Computed values

Calculations on NaCaRuCl6 (space group P-31c) with r2SCAN+rVV10 shifted to the HSE06 gap yield an ordinary refractive index at 589 nm of 1.96 and a refractive index n in the crystallographic c direction at λ = 589 nm of 1.99.
Calculations on Ni3Sn4Y2Zn (space group P-4m2, #115) with r²SCAN yield a DOS(EF) of 0.36 per eV per atom.
Calculations on ZrMnIr2 (space group P4/mmm) with r²SCAN yield an average volume of zirconium atoms by Bader partitioning of 11.6 Å^3, an average volume of manganese atoms by Bader partitioning of 10.8 Å^3 and an average volume of iridium atoms by Bader partitioning of 20.4 Å^3.
Calculations on Ag2GaSe2S (space group Cc) with r²SCAN yield a zz component of the Ga electric-field-gradient tensor in its principal axis system of -3.43 ×10²¹ V/m², an EFG asymmetry parameter η at the Ga site of 0.49, an abs(CQ) for Ga of 14.2 MHz, a highest-frequency Ga NQR line of 7.37 MHz, a zz component of the S electric-field-gradient tensor in its principal axis system of 4.89 ×10²¹ V/m² and an EFG asymmetry parameter η at the S site of 0.77.
Calculations on Be2MgP2 (space group P-3m1, #164) with r2SCAN + spin-orbit coupling (remark: The undoped crystal's own electrons and holes change the coefficient by 10 μV/K or more up to 10¹⁸ per cm³ at 900 K, and the second set's often at heavier doping and lower temperature too. Those values hang on the gap, and on giving electrons and holes the same relaxation time. r2SCAN usually makes a gap too narrow. HSE06 gives these bands a gap of 1.26 eV) yield a number density of carriers of each sign without doping at 600 K of 1.6e+15 cm^-3 and a number density of carriers of each sign without doping at 900 K of 9.4e+16 cm^-3.
With BLYP, we obtain for N6Nb2Ta3Ti (space group R32, #155) an atomic volume of 11.0 A^3/atom.
Calculations on O8RbS2V (space group P-3, #147) with r2SCAN+U yield a hull distance of 0.0 meV/atom and a density of 3.20 g/cc.
Calculations on Fm-3m MgO(100) on Pm-3m ScF3(100) with r2SCAN+rVV10 with HSE06 band edges yield a valence band offset ΔEv (positive if lower in ScF3) of 6.29 eV and a conduction band offset ΔEc (positive if lower in ScF3) of 4.19 eV.
With r2SCAN+rVV10, we obtain for gold diantimonide (space group Cmcm, #63) a free-carrier plasma energy without interband screening of 7.47 eV, a minimum unscreened ħω_p over polarizations of 5.71 eV, a lowest plasmon energy ħω_pl of 15.11 eV, a −ε′/ε″ (633 nm) of 1.8, an opaque-surface solar absorptance α_sol of 15 % and a visible light transmittance of a 10 nm film of 16 %.
With HSE06, we obtain for lanthanum on the barium site in BaCuTe3Y (space group Cmcm, #63) a (+1/0) CTL above the VBM of 1.13 eV and a (+1/0) CTL below the CBM of 0.03 eV.
With a dielectric-dependent hybrid + spin-orbit coupling, we obtain for the β-AlGaO3/β-Ga2O3 heterojunction (substrate: β-AlGaO3(001)) (remark: this method failed a lab check: barrier for holes) a valence band offset ΔEv (positive if lower in β-Ga2O3) of -0.0990 eV.
With r²SCAN, we obtain for CoY2Zn3 (space group Cm, #8) an elastic constant C46 of 1.9 GPa.
Calculations on AlAu2BaGa (space group I-4m2, #119) with r²SCAN yield an average net Bader charge per Ba atom of 1.33 e, an average net Bader charge per Au atom of -1.61 e, an average net Bader charge per Ga atom of 0.38 e and an average net Bader charge per Al atom of 1.52 e.
With derived from the RPA on the volume (on r2SCAN's orbitals), we obtain for orthorhombic beryllium silicon nitride a mass density ρ within the random phase approximation (RPA) of 3.232 g/cc. Measurements on it find a density of 3.24 g/cm³ (298 K, X-ray).
With PET-MAD-S 1.6 (machine-learned potential), we obtain for CuTa (space group R-3m, #166) an atomic volume of 15.2 A^3/atom.
With PBEsol+U, we obtain for TaMoO4 (space group Cmmm) (remark: has imaginary modes; without LO-TO splitting) a highest Γ-point phonon frequency of 795 1/cm.
With r²SCAN, we obtain for C2CuTh2 (space group I4/mmm, #139) a DOS(EF) of 0.46 per eV per atom.
With r2SCAN+rVV10, we obtain for ordered Hf0.75Ti0.25S2 (space group R-3m, #166) a B/G of 1.82, a longitudinal wave speed cL of 3.55 km/s, a shear wave velocity of 2.00 km/s, an average sound velocity of 2.22 km/s, a Debye temperature θD of 236 K and a κph,min of 0.53 W/m·K.
With HSE06, we obtain for the (11-20) facet of AgAu4Ga2La (space group R-3m, #166) (6.7 Å film) (remark: doubtful: it includes the strain energy of another functional's geometry) a surface energy of 0.80 J/m^2.
Calculations on NiRh2B (space group Pnma) with r2SCAN + spin-orbit coupling yield a magnetocrystalline energy of 0.014 meV per magnetic atom, a μ₀H_a of 0.78 T, a hardness parameter κ of 0.92, a theoretical maximum energy product of 43 kJ/m³ and a spin magnetization μ₀M of 0.47 T.
Calculations on Ag4CaZn (space group Pmma, #51) with r²SCAN yield a DOS(EF) of 0.38 per eV per atom.
Calculations on K2Pb3I8 (space group C2/m) with r2SCAN+rVV10 yield a hull distance of 31 meV/atom, a cohesive energy of 2.75 eV atom⁻¹, a density of 4.73 g/cc and a spin-orbit-corrected formation energy per atom of -0.936 eV atom⁻¹.
Calculations on ordered Sn0.5Ge0.5O2 (space group Cmmm, #65) with r²SCAN yield an elastic shear modulus of 118 GPa, a Young modulus of 302 GPa, a Poisson ratio (ν) of 0.28, a density of 6.62 g/cc, an incompressibility K of 226 GPa and a universal anisotropy of 1.5.
Calculations on Cs3AgCd2Br8 (space group P-3m1) with r2SCAN+rVV10 shifted to the HSE06 gap yield a refractive index extrapolated to infinite wavelength of 1.81, an electronic part of the relative permittivity (εel) of 3.28, a refractive index at a wavelength of 589 nm of 1.86, a Δn(λ → ∞) of 0.046, a birefringence Δn at 589 nm of 0.044 and an Abbe no. of 22.
Calculations on CdCu3O6Zn2 (space group P3m1, #156) with SevenNet-l3i5 (machine-learned potential) yield a formation energy per atom of -0.81 eV atom⁻¹.
With r²SCAN, we obtain for a neutral vacancy on the iridium sublattice in B2Ir3Sc (space group P6/mmm, #191) (Ir-rich) (remark: Another defect let the crystal relax to a form that is 3 meV per atom lower, so the crystal may be unstable, though in a metal so small a gain may come from the sampling of k-points) a defect formation energy (no ionic relaxation) of 2.76 eV.
With r²SCAN, we obtain for AuIn7Sr2 (space group P4mm, #99) an optical reflectivity R at 450 nm of 63 %, an optical reflectivity R at 550 nm of 62 %, an optical reflectivity R at 633 nm of 61 % and an optical reflectivity R at 650 nm of 61 %.
Calculations on AuBiPb3S5 (space group R3m, #160) with rev-vdW-DF2 yield a density of 7.11 g/cc and a formation energy with respect to competing phases of 43 meV/atom.
With r²SCAN, we obtain for MgNiSn4 (space group I4/mcm) a width of the energy range where the principal components of Re ε differ in sign of 0.00 eV and an average interband contribution to Im(ε) in the 800–2500 nm range of 56.
Calculations on HLi4Si2 (space group Cmmm, #65) with r²SCAN yield an atomic volume of 13.0 A^3/atom.
Calculations on 1T-hafnium(IV) sulfide (space group P-3m1, #164) (+0.75% biaxial strain in the (0001) plane) with PBE0 yield a calculated bandgap of 2.75 eV. Experiment gives unstrained HfS2 (1T layered, P-3m1) a band gap of 2.0 eV.
With r²SCAN, we obtain for RhIr2Cu (space group C2/m) a minimum Ir–Cu interatomic distance of 2.65 Å and a minimum Rh–Ir interatomic distance of 2.66 Å.